Simulation summary

Mg7In2Ga2 [C2/m, No. 12] by r²SCAN => CIELAB lightness L* 92, a* 0.00, b* -1, CIE 1976 a,b chroma 1
Y6Si2Se3S [C2/m] by r²SCAN => unscreened plasma frequency 3.84 eV, RMS Fermi velocity 6.91 ×10⁵ m/s, interconnect figure of merit ρλ 23.7 ×10⁻¹⁶ Ω m², plasma frequency along the direction where it is lowest 3.54 eV, largest principal value of ωp 4.05 eV, ρλ along the most favorable axis 21.4 ×10⁻¹⁶ Ω m²
monolayer PtSSe stacked on monolayer Mo0.75W0.25Te2 by r2SCAN+rVV10 with HSE06 band edges (remark: this method failed a lab check: barrier for holes) => valence band offset of the bottom layer with respect to the top layer 0.986 eV
SrTh3RuS3 [P4/mmm, No. 123] by r2SCAN+rVV10 => surface energy of the most stable facet and termination 0.63 J m⁻², electron work function for the energetically most favorable surface orientation and termination 1.53 eV
Sr2H3I [P-3m1, No. 164] by r²SCAN => dNN(Sr–H) 2.46 angstrom, NN H–H separation 2.68 angstrom, dNN(Sr–I) 3.47 angstrom
ordered Cd0.75Zn0.25O [Pmn2_1, No. 31], vacant cadmium site, site 2a at 0 0.16 0 by HSE06 (remark: further charges may be stable) => (2+/-) thermodynamic transition level above the valence band edge 0.75 eV, (2+/-) thermodynamic transition level below the conduction band edge 0.55 eV, (-/2-) thermodynamic transition level above the valence band edge 0.90 eV, (-/2-) thermodynamic transition level below the conduction band edge 0.40 eV
Mn5O9F [P1, No. 1], at 300 K by r2SCAN+U+rVV10 => κ_lat 36 W/mK, isotope-pure lattice thermal conductivity (LTC) 36 W/mK, lattice thermal conductivity at a grain size of 100 nm 20 W/mK, phonon thermal diffusivity 13 mm²/s, volumetric specific heat at constant volume 2.74 MJ/(m³ K), anharmonic phonon line width in % of frequency (heat-capacity-weighted average) 0.58
BaPt4B4 [I4/m, No. 87] by r²SCAN => unscreened plasma energy of the conduction electrons 3.53 eV, lowest principal unscreened plasma frequency 2.78 eV, lowest plasmon energy 16.79 eV, solar-weighted absorptance of an optically thick sample 45 %, visible transmittance T_vis at a film thickness of 10 nm 26 %, width of the photon-energy range with hyperbolic dispersion 0.00 eV
ordered Mg0.25Zn0.75S [P-43m, No. 215] by GW (G₀W₀@r2SCAN) => calculated electronic band gap 3.90 eV; vs experiment: Mg0.25Zn0.75S (alloy, P63mc): band gap = 3.95 eV (film, 300 K, optical transmission)
beta-K2Hg3Ge2S8, hole transport by HSE06 + SOC => maximum power factor per unit relaxation time (PF/τ) at room temperature 3.4 ×10¹⁰ W/(m K² s), maximum power factor per unit relaxation time (PF/τ) at 600 K 8.4 ×10¹⁰ W/(m K² s), maximum power factor per unit relaxation time (PF/τ) at 900 K 13 ×10¹⁰ W/(m K² s)
Ca8AlSn2 [Immm, No. 71] by r²SCAN => EFG Vzz (Al) -1.10 ×10²¹ V/m², EFG asymmetry (Al) 0.30, Al NQCC (absolute value) 3.88 MHz, highest nuclear quadrupole resonance frequency of aluminum 1.15 MHz, EFG Vzz (Sn) -7.28 ×10²¹ V/m², EFG asymmetry (Sn) 0.10
Sc4AsSb2Bi [P2/m], neutral As-on-Bi antisite, 32-atom cell, from the pure elements by HSE06 (remark: doubtful: it includes the strain energy of another functional's geometry) => ΔEf -1.45 eV